DFT results

r2SCAN+rVV10 gives Fe(CN)2 (P-31m) a maximum local magnetic moment of 3.38 μ_B, a Js of 0.00 T and an energy by which FM order is favored over the best competing order of -4 meV per magnetic atom.

Measurements on TlCrS2 (phase not stated) find a saturation moment per atom of 0.497 μB (powder, 3 K). r²SCAN predicts that TlCrS2 (R3m) has a maximum local magnetic moment of 2.82 μ_B, a Js of 0.42 T and an energy by which FM order is favored over the best competing order of 0.9 meV per magnetic atom.

r²SCAN gives Cr(OH)2 (P1) a maximum local magnetic moment of 3.01 μ_B, a Js of 0.00 T and an energy by which FM order is favored over the best competing order of -52.5 meV per magnetic atom.

r²SCAN predicts that GdNbN2 (P63/mmc) has a maximum local magnetic moment of 6.87 μ_B, a Js of 1.64 T, an absolute value of the spin polarization at EF of 100 % and an energy by which FM order is favored over the best competing order of 1 meV per magnetic atom.

r2SCAN+rVV10 gives TaVO3(OH) (P2_1) a maximum local magnetic moment of 2.04 μ_B, a Js of 0.00 T and an energy by which FM order is favored over the best competing order of -9 meV per magnetic atom.

PBE gives Ba2PdMoO6 (Fm-3m) a maximum local magnetic moment of 1.02 μ_B, a Js of 0.00 T and an energy by which FM order is favored over the best competing order of -149.2 meV per magnetic atom.

Experimentally, La2CuO4 (Cmce) has an ordered moment of 0.6 μB (for Cu, neutron diffraction). r²SCAN gives lanthanum cuprate (P4/nmm) a maximum local magnetic moment of 0.50 μ_B, a Js of 0.00 T and an energy by which FM order is favored over the best competing order of -81 meV per magnetic atom.

r2SCAN+U gives MnFeOF4 (C2/c) a maximum local magnetic moment of 4.02 μ_B, a Js of 0.14 T and an energy by which FM order is favored over the best competing order of -72 meV per magnetic atom.

r²SCAN gives Mn9Al (Pmc2_1) a maximum local magnetic moment of 3.77 μ_B, a Js of 0.00 T, an absolute value of the spin polarization at EF of 0.0 % and an energy by which FM order is favored over the best competing order of -173 meV per magnetic atom.

r²SCAN gives GdNbReB6 (Pmma) a maximum local magnetic moment of 6.94 μ_B, a Js of 0.00 T, an absolute value of the spin polarization at EF of 0.0 % and an energy by which FM order is favored over the best competing order of -3 meV per magnetic atom.

Measurements on ScFeGe (P-62m) find an ordered moment of 0.53 μB (hexagonal Fe2P-type, single crystal, for Fe, 4 K, single-crystal neutron diffraction). r²SCAN predicts that ScFeGe (P-62m) has a maximum local magnetic moment of 2.79 μ_B, a Js of 0.00 T, an absolute value of the spin polarization at EF of 0.0 % and an energy by which FM order is favored over the best competing order of -9 meV per magnetic atom.

r2SCAN+U predicts that Mn2F5 (C2/m) has a maximum local magnetic moment of 4.09 μ_B, a Js of 0.00 T and an energy by which FM order is favored over the best competing order of -8 meV per magnetic atom.

r2SCAN+U predicts that NaTl2CrCl6 (P-3m1) has a maximum local magnetic moment of 2.75 μ_B, a Js of 0.00 T and an energy by which FM order is favored over the best competing order of -1 meV per magnetic atom.

r²SCAN gives UMn3B2 (P6/mmm) a maximum local magnetic moment of 2.26 μ_B, a Js of 0.62 T and an absolute value of the spin polarization at EF of 49 %.

In experiments on Fe3B (phase not stated), the saturation magnetisation is 1.6 T (298 K). PBE predicts that triiron boride (Cmcm) has a maximum local magnetic moment of 2.28 μ_B, a Js of 1.77 T, an absolute value of the spin polarization at EF of 25 % and an energy by which FM order is favored over the best competing order of 39 meV per magnetic atom.

r²SCAN gives TiMn2B4 (Immm) a maximum local magnetic moment of 2.35 μ_B, a Js of 0.90 T, an absolute value of the spin polarization at EF of 2 % and an energy by which FM order is favored over the best competing order of 24.3 meV per magnetic atom.

r²SCAN predicts that Ni2FeGe (Fm-3m) has a maximum local magnetic moment of 3.04 μ_B, a Js of 0.00 T, an absolute value of the spin polarization at EF of 0.0 % and an energy by which FM order is favored over the best competing order of -5 meV per magnetic atom.

r²SCAN gives YbAs2O4Cl (P21/c) (remark: the magnetic order is undecided) a maximum local magnetic moment of 0.88 μ_B, a Js of 0.00 T, an absolute value of the spin polarization at EF of 0.0 % and an energy by which FM order is favored over the best competing order of -1 meV per magnetic atom.

r2SCAN+U gives MnFeIn2O6 (P-6m2) a maximum local magnetic moment of 3.85 μ_B, a Js of 0.00 T and an energy by which FM order is favored over the best competing order of -92 meV per magnetic atom.

r2SCAN+U gives Cr2UO6 (P-31m) a maximum local magnetic moment of 2.36 μ_B, a Js of 0.00 T and an energy by which FM order is favored over the best competing order of -39 meV per magnetic atom.

PBE predicts that Eu2O(OH)Cl (C2/m) has a maximum local magnetic moment of 6.58 μ_B, a Js of 1.50 T, an absolute value of the spin polarization at EF of 87 % and an energy by which FM order is favored over the best competing order of 1 meV per magnetic atom.

r2SCAN+U gives Na7V2F11 (C2/m) a maximum local magnetic moment of 2.21 μ_B, a Js of 0.00 T and an energy by which FM order is favored over the best competing order of -11 meV per magnetic atom.

r2SCAN+U predicts that wolframite-type manganese molybdate has a maximum local magnetic moment of 4.11 μ_B, a Js of 0.00 T and an energy by which FM order is favored over the best competing order of -4 meV per magnetic atom.

r²SCAN gives C36 ScFe2 (remark: the magnetic order is undecided) a maximum local magnetic moment of 2.48 μ_B, a Js of 0.90 T and an absolute value of the spin polarization at EF of 39 %.